With hybrid DFT (HSE06), we obtain for a vacancy–P defect pair (V_Ge–P_Ge) in zinc-blende Si0.5Ge0.5 in F-43m (atomically ordered alloy) (remark: P_Ge–v_Ge(-1) can rearrange into a lower defect; the host may rearrange around P_Ge–v_Ge(-1); P_Ge–v_Ge can rearrange into a lower defect; v_Ge(-2) can rearrange into a lower defect) a pair binding energy for (P_Ge–V_Ge)[1-] formed from P_Ge[1+] + V_Ge[2-] (energy cost of separating the pair) of 1.13 eV.
With DFT (r2SCAN), we obtain for α-PbO2-type germanium dioxide a most intense Raman peak of 407 1/cm, an area percentage of the strongest Raman peak of 35, a Raman efficiency of the strongest peak of 36 ×10⁻⁹ per cm per sr, a Raman efficiency (total) of 100 ×10⁻⁹ per cm per sr and a mean optical dielectric constant of 4.11. In experiments on GeO2 (P42/mnm), the electronic permittivity is 4.1 (in the basal plane).
With HISS, we obtain for BaSrCa2P2O in I4mm a calculated Eg of 1.8 eV.
With DFT (r2SCAN), we obtain for Ti3V4Mo2 in C2/m a DOS at EF of 1.08 per eV per atom.